DFT results

[HSE06+SOC] In2Se3 (indium(III) selenide) (space group Imm2): intrinsic σ/τ along the a axis at 600 K = 0.00012 ×10¹⁸ per Ω m s, intrinsic σ/τ along the a axis at 900 K = 0.0082 ×10¹⁸ per Ω m s, intrinsic b-axis conductivity normalised by the relaxation time τ at 600 K = 7.2e-05 ×10¹⁸ per Ω m s, intrinsic b-axis conductivity normalised by the relaxation time τ at 900 K = 0.0048 ×10¹⁸ per Ω m s, intrinsic c-axis conductivity normalised by the relaxation time τ at 600 K = 8.7e-05 ×10¹⁸ per Ω m s, intrinsic c-axis conductivity normalised by the relaxation time τ at 900 K = 0.0058 ×10¹⁸ per Ω m s
[r2SCAN] CuGaPd (space group C2/m): 4d orbital population per Pd atom (occupied states) = 9.3, centroid of the occupied Pd 4d PDOS (EF = 0) = -3.48 eV, 3d orbital population per Cu atom (occupied states) = 9.7, centroid of the occupied Cu 3d PDOS (EF = 0) = -3.00 eV, 4s orbital population per Ga atom (occupied states) = 1.2, centroid of the occupied Ga 4s PDOS (EF = 0) = -7.18 eV
[r2SCAN] Ag6O8Te (space group R-3), neutral H interstitial defect, 30-atom host supercell, chemical potentials taken from the elemental phases (remark: doubtful: it includes the strain energy of another functional's geometry): formation energy = -0.30 eV
[r2SCAN] AlGe2La6 (space group Immm): ρλ figure of merit along the worst transport axis = 88.9 ×10⁻¹⁶ Ω m², transport spin polarisation = -7 %
[r2SCAN] Ba2CaC6O6N6 (space group R-3), at 600 K: third-order anharmonic force in classically sampled thermal configurations as a percent of the harmonic force = 16, Γ_4ph as a percentage of Γ_total for heat-carrying phonons = 19, coherence contribution to lattice thermal conductivity in percent = 30
[r²SCAN+rVV10] Ba6TeS5 (space group C2/m): ΔEf = -2.37 eV per atom
[HSE06] AsO6SbSr (space group P312): theoretical band gap Eg = 5.05 eV
[HSE06] C15 Cr2Nb (space group Fd-3m), uniaxial strain ∥ [001]: +0.8%: average volume per atom = 13.5 Å³ per atom; vs experimental value: unstrained Cr2Nb (Fd-3m): volume 14.13 Å³/atom (diffraction)
[HSE06] AgHfZr2, (110)-oriented slab, t ≈ 9 Å, outermost Zr atoms replaced with Ti: net spin moment = 0.39 Bohr magnetons per atom
[r²SCAN+D3(BJ)] HfPt4Te10 (space group C2/m), at a pressure of 3 GPa: DOS near EF (about ±0.4 eV) = 0.338 states/eV per atom
[HSE06] FO7SbZn5 (space group Cm): ΔEf = -1.61 eV per atom
[r²SCAN+rVV10 with HSE06 band edges] hexagonal TaSi2(10-10) on a cubic GaP(110) substrate (remark: this method failed a lab check: a barrier's change between two metals on one substrate): electron injection barrier = 1.47 eV, hole injection barrier = 0.738 eV
[HSE06+SOC] Ag2BaSSe3Sn (space group P1): intrinsic conductivity normalised by the relaxation time τ at 600 K = 0.00018 ×10¹⁸ per Ω m s, intrinsic conductivity normalised by the relaxation time τ at 900 K = 0.0076 ×10¹⁸ per Ω m s
[r²SCAN+rVV10 with HSE06 band edges] film of orthorhombic Ag3AsS4(110) on triclinic HfZrO4(101) [baddeleyite (-101)]: valence band offset of the film with respect to the substrate = 1.63 eV, conduction band offset of the film with respect to the substrate = -2.15 eV
[HSE06] ordered Cs0.8Rb0.2Br (space group I4/mmm): theoretical band gap Eg = 5.52 eV
[GFN1-xTB (tight binding)] B3 beryllium telluride, uniaxial ε_[110] = -2.25%, ε⊥ = 0: elastic strain energy = 6.162 meV per atom, uniaxial stress (tension positive) = -4.178 GPa
[HSE06] LuS2Tl (space group P6_3/mmc): theoretical band gap Eg = 1.72 eV
[r2SCAN] AuCaSnSr (space group F-43m): real dielectric function ε1(633 nm) = -3.1, ε2 at 633 nm = 12
[LDA] (0001) Al3Ir surface (space group P6_3/mmc), 7.7 Å thick layer: theoretical band gap Eg = 0.00 eV
[r²SCAN+rVV10] Tl2LaBiSe4 (space group P2/m): Bader volume averaged over Tl sites = 31.3 Å³, Bader volume averaged over La sites = 22.1 Å³, Bader volume averaged over Bi sites = 24.4 Å³, Bader volume averaged over Se sites = 34.0 Å³
[r²SCAN+SOC] Tl2PbZrSe4 (space group C2/c) (remark: The undoped crystal's own electrons and holes change the coefficient by 10 μV/K or more up to 10¹⁸ per cm³ at 900 K, and the second set's often at heavier doping and lower temperature too. Those values hang on the gap, and on giving electrons and holes the same relaxation time. r2SCAN usually makes a gap too narrow. HSE06 gives these bands a gap of 0.82 eV): S_undoped(300 K) with DOS scattering = 285 uV/K, S_undoped(600 K) with DOS scattering = 188 uV/K, S_undoped(900 K) with DOS scattering = 185 uV/K
[r2SCAN] CeCuPb (space group P6_3/mmc): abs(m_spin) on Ce (SOC) = 1.06 μB
[r2SCAN] FeGeRu4Zn2 (space group P4/mmm): Fermi-level DOS projected onto Fe 3d orbitals (per eV per Fe atom) = 0.36, Fermi-level DOS projected onto Ru 4d orbitals (per eV per Ru atom) = 1.54, Fermi-level DOS projected onto Zn 3d orbitals (per eV per Zn atom) = 0.055, Fermi-level DOS projected onto Ge 4s orbitals (per eV per Ge atom) = 0.026, Fermi-level DOS projected onto Ge 4p orbitals (per eV per Ge atom) = 0.11
[r2SCAN] GeNbTa (space group Fmmm): avg. Im ε_inter for λ from 800 to 2500 nm = 35
[PBEsol] AuAg5 (space group P4/mmm): DOS near EF (about ±0.2 eV) = 0.276 states/eV per atom, unscreened plasma energy averaged over polarisation directions = 8.538 eV, Drude plasma frequency for light polarized in the basal plane = 8.741 eV, Drude plasma energy ħω_p along the c axis = 8.118 eV, ρ × λ (directional average) = 9.127 10⁻¹⁶ Ω m², (ρλ)_ab = 8.636 10⁻¹⁶ Ω m²
[r²SCAN+rVV10] Ba2HSb (space group R-3m): average volume per atom = 32.6 Å³ per atom
[HSE06+SOC] Cu2HgS4Sn (space group I-42m), n-type carriers: Seebeck coefficient α for a doping density of 1e+18/cm³ at 600 K = -317 uV/K, Seebeck coefficient α for a doping density of 1e+19/cm³ at 600 K = -144 uV/K, Seebeck coefficient α for a doping density of 1e+20/cm³ at 600 K = -50 uV/K
[r2SCAN] SrIr2Zn2B (space group P4/mmm), 193Ir Mössbauer spectrum: Ir isomer shift relative to Ir metal = -0.17 mm/s
[r²SCAN+U] CaFeO3 (space group P21/c): nearest-neighbour Fe–O distance = 1.90 Å, nearest-neighbour Ca–O distance = 2.34 Å
[r2SCAN] Mg3N4SiSr (space group I4_1/a), neutral N monovacancy, 16f (0.08, 0.07, 0.69), under nitrogen-rich growth conditions: formation energy = 4.43 eV
[r²SCAN+rVV10] I-43d Y2C3(100) on I41/amd BaCu2O2(001) (remark: this method failed a lab check: work of separation): W_sep = 2.32 J/m2
[r2SCAN] O9Rb2Si4 (space group P6_3/m): first-order pressure coefficient of the electronic gap = 71.8 meV/GPa, theoretical slope of Eg versus the natural logarithm of volume = -7.05 eV, theoretical derivative of the smallest direct gap with respect to ln V = -6.54 eV, hydrostatic bulk modulus = 98.2 GPa